r2SCAN gives Co2 Ge2 Sr1 (No. 139) (remark: In frozen waves, with the same functional and other k-points, the mode nearest to the one at 123 cm⁻¹ lies at 134, so that frequency is doubtful) a percent change of axes for 1 percent of volume (a) of 0.24 and a percent change of axes for 1 percent of volume (c) of 0.51.

r2SCAN with HSE06 band edges gives the point defect Ta$_{Zn}$ in zincblende zinc selenide (growth conditions giving the lowest defect formation energy) (remark: further charges may be stable) a formation energy with Fermi level at valence band top (charge +3) of -0.53 eV, a formation energy with Fermi level at valence band top (charge +2) of -0.05 eV and a formation energy with Fermi level at valence band top (charge +1) of 0.81 eV.

HLE17 predicts that the (001) surface of InCrO3 (Pnma) (10.3 Å film) (remark: not the ground state) has a net moment of 0.60 μB per atom.

HSE06 predicts that C$_{4}$H$_{5}$ON$_{2}$I (No. 2) has a computed least direct gap of 4.80 eV, a computed band gap with spin-orbit coupling of 4.57 eV and a computed least direct gap with spin-orbit coupling of 4.78 eV.

r2SCAN with HSE06 band edges predicts that the point defect Cr$_{Mg}$ in As4 Ba1 Mg5 (No. 164) (2d (1/3, 2/3, z) with z = 0.21, growth limit where the defect's ΔH$_{f}$ is lowest) has a formation energy with Fermi level at valence band top (charge +2) of 0.20 eV, a formation energy with Fermi level at valence band top (charge +1) of 0.40 eV, a formation energy with Fermi level at valence band top (charge 0) of 0.86 eV and a formation energy with Fermi level at valence band top (charge -1) of 1.71 eV.

LDA predicts that Cu2Al3 (P-3m1) (+3.6% shear strain between [11-20] and [0001]) (remark: without LO-TO splitting) has a top optical phonon of 360 cm⁻¹.

HSE06 gives O9 P2 Te2(010) (No. 9) (O-terminated, with Te beneath, from the bulk band edges) a surface ionization energy of 9.00 eV.

HSE06 gives Cr6 Ge4 Mo3 V3 (No. 1) a density of states within about 0.4 eV of the Fermi level of 0.448 states/eV per atom.

r2SCAN gives Ca2 F8 Sr1 Zn1 (No. 10) a volume of 13.4 Å³ per atom.

RPA+ on r2SCAN's orbitals gives the neutral point defect V$_{O}$ (on the site with bonds of Hf 2.12, Zr 2.15, Hf 2.24, Zr 2.26 Å) in ordered ferroelectric HZO (q=0) (remark: this method missed its lab check) a formation energy (against half a free O2 molecule) of 6.47 eV.

r2SCAN+rVV10 predicts that Bi2 Se7 Sn4 (No. 12) has a rms displacement at 298 K (Bi, b) of 0.126 Å, a rms displacement at 298 K (Bi, c) of 0.118 Å, a rms displacement at 298 K (Sn, a) of 0.127 Å, a rms displacement at 298 K (Sn, b) of 0.127 Å and a rms displacement at 298 K (Sn, c) of 0.129 Å.

r2SCAN+rVV10 predicts that zirconium nitride bromide (ZrNBr) (No. 166) has a layer thickness between outermost nuclei of 6.56 Å, a layer strain when freed of 0.0 %, a layer spacing in the crystal of 9.78 Å and a shortest contact between layers of 3.85 Å.

r2SCAN's bands fitted to HSE06's (with spin-orbit coupling) predicts that Ag2 O3 Pd1 (No. 8) (temperature: 900, bands: hse06, carriers: electrons, doping: 19) has a band gap of the bands used, in HSE06 with spin-orbit coupling of 1.39 eV.

r2SCAN with HSE06 band edges predicts that the point defect W$_{i}$ in N4 Sr3 W1 (No. 31) (remark: further charges may be stable) has a zero phonon line (hole capture at charge +1) of 1.85 eV, a relaxation energy (hole capture at charge +1) of 0.47 eV, a mean phonon energy (hole capture at charge +1) of 50 meV, a lower bound on the Huang Rhys factor (hole capture at charge +1) of 9.4, a classical barrier to nonradiative capture (hole capture at charge +1) of 1.01 eV and an emission peak if radiative (hole capture at charge +1) of 1.38 eV.

OFR2 gives Ga1 Rh3 (No. 225) a net moment of 0.43 μB per atom.

r2SCAN predicts that Ca2 O5 Te1 (No. 15) has a field gradient Vzz (Ca) of 2.77 ×10²¹ V/m², a field gradient's asymmetry (Ca) of 0.51, a quadrupole coupling size (Ca) of 2.73 MHz, a highest NQR line (Ca) of 0.570 MHz, a field gradient Vzz (Te) of 23.3 ×10²¹ V/m² and a field gradient's asymmetry (Te) of 0.51.

r2SCAN predicts that Au9 Ca2 Zn3 (No. 21) has a field gradient Vzz (Ca) of 0.51 ×10²¹ V/m², a field gradient's asymmetry (Ca) of 0.07, a quadrupole coupling size (Ca) of 0.504 MHz and a highest NQR line (Ca) of 0.108 MHz.

r2SCAN predicts that Bi1 F5 Ge1 (No. 15) has a lowest optical phonon at the zone centre (negative if imaginary) of -155.9 cm⁻¹, a mean electronic relative permittivity of 2.853 and a long-wavelength refractive index (mean over directions) of 1.689.

r2SCAN predicts that Ag1 Zn17 Zr1 (No. 160) has a colour CIELAB (L*) of 84, a colour CIELAB (a*) of 0.00, a colour CIELAB (b*) of -2 and a colour CIELAB (C*) of 2.

r2SCAN gives B2 Ba2 Cl1 Ho1 O6 (No. 11) a rms displacement at 298 K (Cl, a) of 0.109 Å, a rms displacement at 298 K (Cl, b) of 0.146 Å and a rms displacement at 298 K (Cl, c) of 0.166 Å.

r2SCAN+rVV10 predicts that P6$_{3}$/mmc AuSn (10-10) on an I4/mmm Sr$_{2}$ZnN$_{2}$ (110) substrate has a shortest distance across of 2.22 Å and an interface dipole of 1.77 eV.

r2SCAN gives Au2 Hg1 S2 Se2 Si1 (No. 5) a volume of 25.8 Å³ per atom.

r2SCAN+rVV10 gives S3 Sr2 Yb1 (No. 164) a reflectance (450 nm) of 15 %, a reflectance (550 nm) of 13 %, a reflectance (633 nm) of 13 % and a reflectance (650 nm) of 14 %.

r2SCAN predicts that Mg2 Pd2 Sn2 Sr1 (No. 166) (remark: metallic, and in good metals electrons carry most of the heat) has a bulk over shear modulus of 2.32, a longitudinal sound speed of 3.93 km/s, a transverse sound speed of 2.06 km/s, a mean sound speed of 2.30 km/s, a Debye temperature of 241 K and a minimum lattice thermal conductivity of 0.56 W/(m K).

r2SCAN gives Sc6Zn3Ga (P21/m) a states at the Fermi level per eV per atom of its element (Sc 3d) of 1.16, a states at the Fermi level per eV per atom of its element (Zn 3d) of 0.023, a states at the Fermi level per eV per atom of its element (Ga 4s) of 0.015 and a states at the Fermi level per eV per atom of its element (Ga 4p) of 0.13.

r2SCAN predicts that O in place of C at the interface of Mo(110) on 4H-SiC(0001) (1.22×10¹⁴ per cm²) (remark: the reference site may not be converged; an idealized interface; this method failed its lab check on Si and Ge) has a segregation energy (from the interior of 4H-SiC) of -3.65 eV.

r2SCAN predicts that the copper 2p core state in Cu1 O24 P6 V3 (No. 146) (reference: copper, in space group 225) (remark: Divalent Cu's line probably comes out about 1.5 eV too low, so even the shift's sign may be wrong) has an initial state part of the shift of 1.20 eV and a screening part of the shift of -2.16 eV.

HSE06 predicts that Au2SbAsTe2 (P21/c) has a computed least direct gap of 0.77 eV.

HSE06 predicts that Cl6 Na1 Pu1 Sc1 (No. 163) has a computed band gap of 1.01 eV.

r2SCAN+U+rVV10 predicts that Br4 Fe1 I3 (No. 44) has a sizes of spin moments (with spin-orbit coupling, Fe) of 3.83 μB.

r2SCAN+U gives Ba2CoMnAl2F14 (C2/c) a mean Bader basin volume (Ba) of 23.0 Å³, a mean Bader basin volume (Co) of 9.1 Å³, a mean Bader basin volume (Mn) of 10.1 Å³, a mean Bader basin volume (Al) of 3.0 Å³ and a mean Bader basin volume (F) of 13.0 Å³.

r2SCAN, with independent particles gives Ge1 Ir2 Sr2 (No. 15) a film's extinction coefficient k at 193 nm of 1.57, a film's refractive index n at 193 nm of 1.54 and a thickness for an optical density of 3 at 193 nm of 69 nm.